With r2SCAN+U, we obtain for CH3CeO7S [P43] an energy separation to the next valence band of the same spin of 0.00 eV and an absolute VBM↑–VBM↓ separation of 2.12 eV.
With a hydrogen-like model (on r2SCAN's band mass), we obtain for interstitial Li in InS [I4/mmm] (remark: a hydrogen-like estimate) a donor level below the CBM of 0.00 eV and a depth ΔE of the deepest defect level from the closer of E$_c$ and E$_v$ of 0.00 eV.
With HSE06 + spin-orbit coupling, we obtain for electrons in C2 N4 Sr1 Zn1 [Cmcm] an absolute Seebeck coefficient S(T = 300 K) at doping level N = 1e+18 cm⁻³ of -518 μV K⁻¹, an absolute Seebeck coefficient S(T = 300 K) at doping level N = 1e+19 cm⁻³ of -321 μV K⁻¹, an absolute Seebeck coefficient S(T = 300 K) at doping level N = 1e+20 cm⁻³ of -136 μV K⁻¹ and an absolute Seebeck coefficient S(T = 300 K) at doping level N = 1e+21 cm⁻³ of -32 μV K⁻¹.
With r2SCAN+U, we obtain for the (100) surface of Mg3 Ni1 O4 [Pm-3m] (Mg$_2$O$_2$-terminated, with MgNiO$_2$ beneath, from the bulk band edges) a surface electron affinity (EA) of 1.2 eV.
With DFT-r2SCAN, we obtain for RhPt3 [P4/mmm] a crystal density of 19.17 g cm⁻³, a ⟨d$_{NN}$⟩ of 2.730 Å, a unit-cell edge length a of 2.758 Å, a c of 7.836 Å and a minimum nearest-neighbour distance for Rh of 2.721 Å.
Calculations on ordered Ba$_{0.5}$Sr$_{0.5}$PbO$_2$ [Cmmm] with LDA (VWN) (remark: doubtful: it includes the strain energy of another functional's geometry) yield a ΔE$_{mix}$ vs. Cmmm Ba$_3$SrO$_4$ and Cmmm Pb$_3$SrO$_4$ of -36.88 meV per atom.
With Boltzmann equation in PET-MAD, on a structure that the potential relaxed and DFT didn't, we obtain for Al2 O5 Si1 [Pnnm] (temperature: 300) a direction-averaged lattice thermal conductivity at 300 K from the phonon BTE with a machine-learning interatomic potential of 10.54 W m⁻¹ K⁻¹, a κ$_L$ along the highest-κ$_L$ direction (BTE, MLIP, 300 K) of 13.07 W m⁻¹ K⁻¹, a phonon thermal conductivity κ$_{ph}$ in the direction where it is lowest, from the Boltzmann equation with an ML potential at 300 K of 7.42 W m⁻¹ K⁻¹, an anisotropy factor κ$_{lat}$(max)/κ$_{lat}$(min) at T = 300 K from the BTE with MLIP force constants of 1.76, an average isotopically pure lattice thermal conductivity at 300 K (BTE, machine-learning potential) of 10.56 W m⁻¹ K⁻¹ and an average phonon broadening relative to mode frequency at 300 K from the BTE with a machine-learning force field of 1.78 %. In the lab, it shows a thermal conductivity of 6.57 W/(m K) (polycrystal, 303 K, steady-state).
Calculations on calcium metatantalate [P4/mmm] with MACE-MPA-0 (machine-learned potential) yield a K$_0$ of 195 GPa.
Calculations on ordered Cd$_{0.25}$Hg$_{0.75}$TlCl [I-42m] with r2SCAN+SOC yield a calculated energy band gap of 0.0 eV.
With DFT-HSE06, we obtain for interstitial Zn diffusion in ordered zinc-blende In$_{0.5}$Ga$_{0.5}$As (+2 charge state) an energy barrier for diffusion within the (0 0 1) plane of 0.72 eV.
Calculations on F5 Li1 V1 [C2/c] with r2SCAN+U yield an energy of the lowest non-altermagnetic order relative to the lowest altermagnetic order of -1.5 meV per magnetic atom.
Calculations on Ca5 La1 Mg6 [Immm] with DFT-r2SCAN yield an intensity reflection coefficient at 450 nm of 52 %, an intensity reflection coefficient at 550 nm of 62 %, an intensity reflection coefficient at 633 nm of 58 % and an intensity reflection coefficient at 650 nm of 58 %.
Calculations on BaAg3Sn2 [C2/m] with DFT-r2SCAN yield a Sn 5p electron count per atom (filled states) of 3.4 and a DOS-weighted average of E − E$_F$ over occupied Sn 5p states of -2.26 eV.
Calculations on Al4 Co1 Ir5 [P4/mmm] ((001)-plane biaxial strain: +1%) with SOGGA11 yield an electronic density of states near the Fermi level (within about 0.2 eV) of 0.539 states/eV per atom, a spin polarisation of the electronic states near the Fermi level of -59.06 %, a maximum local spin moment of 2.062 μ_B, a total energy per atom referenced to zero strain of 2.662 meV per atom and a direction-averaged in-plane stress σ$_{ip}$ (positive for tension) of 2.892 GPa.
With DFT-r2SCAN, we obtain for Am1 F6 Fr2 K1 [Fm-3m] a calculated energy band gap of 0.9 eV.
With DFT-r2SCAN, we obtain for Sr3Y2O6 [I4/mmm] a NN Y–O separation of 2.11 Å and a NN Sr–O separation of 2.33 Å.
Calculations on Fe1 Ni9 V2 [P4/mmm] with DFT-r2SCAN yield an average atomic basin volume of vanadium from Bader analysis of 9.1 Å^3, an average atomic basin volume of iron from Bader analysis of 10.2 Å^3 and an average atomic basin volume of nickel from Bader analysis of 11.4 Å^3.
With DFT-r2SCAN, we obtain for MgCu2In [Fm-3m] a L* of 85, a CIELAB a* of -1, a yellowness (b*) of -6 and a C*$_{ab}$ of 6.
Calculations on electrons in Ca5Nb4O15 [P-3m1] with HSE06 + spin-orbit coupling yield a highest power factor normalised by the relaxation time at 300 K of 21 ×10¹⁰ W/(m K² s), a highest power factor normalised by the relaxation time at 600 K of 44 ×10¹⁰ W/(m K² s) and a highest power factor normalised by the relaxation time at 900 K of 58 ×10¹⁰ W/(m K² s).
With r2SCAN+U, we obtain for Ba2 Cu2 F12 Fe1 [P-1] a C11 of 94.8 GPa, a C12 of 53.2 GPa, a C13 of 47.3 GPa, a C22 of 114 GPa, a C23 of 48.0 GPa and a C33 of 85.1 GPa.
With DFT-HSE06, we obtain for Rb2MnSn3O8 [R3m] a net spin moment of 0.0 μB/atom.
With DFT-r2SCAN, we obtain for C1 La3 Sn1 [P-1] a ρλ product along the least favorable axis of 51.2 ×10⁻¹⁶ Ω m².
Calculations on Ag1 Ho1 S2 [P4$_3$2$_1$2] with r2SCAN shifted to the HSE06 gap yield a refractive index for 589 nm light polarised normal to the c axis of 2.71 and a refractive index n in the crystallographic c direction at λ = 589 nm of 2.64.
Calculations on Li2AcReN4 [Pmn21] with DFT-r2SCAN yield an electric field gradient V$_{zz}$ at Li of 0.099 ×10²¹ V/m², a (V$_{xx}$ − V$_{yy}$)/V$_{zz}$ at the Li site of 0.93, an absolute value of the nuclear quadrupole coupling constant of lithium of 0.095 MHz, a frequency of the uppermost Li NQR line of 0.054 MHz, an electric field gradient V$_{zz}$ at Ac of 21.1 ×10²¹ V/m² and a (V$_{xx}$ − V$_{yy}$)/V$_{zz}$ at the Ac site of 0.26.